First-principles data

| compound | symmetry | theory | result | lab value |
|---|---|---|---|---|
| VNiZnO4 | C2221, #20 | r2SCAN+U | largest spin moment within a sphere 1.67 μB; best other order less best altermagnet -1.0 meV per magnetic atom | - |
| ordered Zr0.5Ti0.5F3 | R-3m, #166 | r2SCAN+U | largest spin moment within a sphere 1.38 μB | - |
| TiSc2Na3S6 | C2/m, #12 | r²SCAN | largest spin moment within a sphere 0.76 μB | - |
| AgCrSe2 | R-3m | r²SCAN | largest spin moment within a sphere 3.01 μB | AgCrSe2 (R3m): ordered moment 2.53 μB (for Cr, at 1.5 K, by neutron diffraction, on a powder) |
| W6Fe7 | R-3m | r²SCAN | largest spin moment within a sphere 2.63 μB | - |
| SrCaCoO4 | P-1 | r2SCAN+U | largest spin moment within a sphere 2.93 μB | - |
| PaCs2I5Cl | I4mm, #107 | r2SCAN+rVV10 | largest spin moment within a sphere 0.94 μB | - |
| NiCo2YB | P4/mmm, #123 | r²SCAN | largest spin moment within a sphere 1.21 μB; best other order less best altermagnet -0.2 meV per magnetic atom | - |
| PdCoAg2F6 | P-1, #2 | r2SCAN+U | largest spin moment within a sphere 2.61 μB | - |
| NiVGe | Pnma, #62 | r²SCAN | largest spin moment within a sphere 1.72 μB; best other order less best altermagnet -67 meV per magnetic atom | - |
| VScSb | Pnma, #62 | r²SCAN | largest spin moment within a sphere 2.06 μB; best other order less best altermagnet -256 meV per magnetic atom | - |
| Cr4Sc2Ge3C3 | C2/c, #15 | r²SCAN | largest spin moment within a sphere 1.71 μB; best other order less best altermagnet -97 meV per magnetic atom | - |
| ScTaFe2 | P4/mmm | r²SCAN | largest spin moment within a sphere 1.00 μB | - |
| CuNi2Ge4O12 | P-1 | r2SCAN+U | largest spin moment within a sphere 1.43 μB | - |
| Mn2Zr3Si3 | Cmcm, #63 | r²SCAN | largest spin moment within a sphere 3.00 μB; best other order less best altermagnet -57 meV per magnetic atom | - |
| OsCa2K3O6 | C2/m, #12 | r²SCAN | largest spin moment within a sphere 1.45 μB | - |